Calculations on V$_{3}$Zr$_{3}$N$_{4}$ (No. 155) with HSE06 hybrid DFT yield a theoretical energy band gap of 0.0 eV.
Experiment gives ZrNiSn (F-43m) a band gap of 0.66 eV (half-Heusler, single crystal, ARPES). With DD-r2SCANH with spin-orbit coupling, we obtain for half-Heusler ZrNiSn (F-43m) (on the r2SCAN structure) a theoretical energy band gap of 0.8 eV.
Calculations on MgTaN2 (I41/amd) with r2SCAN meta-GGA yield a theoretical energy band gap of 0.0 eV.
Calculations on BaCaAg10 (Pmmm) with r2SCAN meta-GGA yield a theoretical energy band gap of 0.0 eV.
Calculations on AgCu$_{2}$Mg$_{3}$Y$_{3}$ (No. 189) with r2SCAN meta-GGA yield a theoretical energy band gap of 0.0 eV.
With HSE06 hybrid DFT, we obtain for SrTl$_{2}$CsCl$_{5}$ (No. 71) a theoretical energy band gap of 5.1 eV.
With PBE0, we obtain for SrSiF6 (R-3m) a theoretical energy band gap of 10.7 eV.
With r2SCAN meta-GGA, we obtain for PtSO4 (P42/m) a theoretical energy band gap of 2.6 eV.
With HSE06 hybrid DFT, we obtain for La$_{5}$O$_{10}$Te$_{2}$Br$_{3}$ (No. 12) a theoretical energy band gap of 4.7 eV.
With PBEsol+DMFT, we obtain for BaCoO2 (P3121) a theoretical energy band gap of 2.9 eV.
With DFT-LDA, we obtain for Ni$_{2}$ScGe$_{3}$ (No. 139) a theoretical energy band gap of 0.0 eV.
With TASK, we obtain for KAlSeTe (I212121) a theoretical energy band gap of 4.4 eV.
With HSE06 hybrid DFT, we obtain for GaSiO$_{3}$ (No. 1) a theoretical energy band gap of 5.2 eV.
With HSE06 hybrid DFT, we obtain for Ir$_{2}$Ba$_{3}$O$_{7}$ (No. 139) a theoretical energy band gap of 0.0 eV.
When KF (Fm-3m) is measured, the band gap is 11.0 eV (NaCl structure, approximate value). Calculations on carobbiite (KF) with r2SCAN0 yield a theoretical energy band gap of 9.5 eV.
As measured, Nb3Br8 (R-3m) has an optical gap of 0.37 eV (layer-dimerized low-temperature phase, single crystal, FTIR transmission spectroscopy). With vdW-DF3-opt2, we obtain for Nb3Br8 (R-3m) a theoretical energy band gap of 0.1 eV.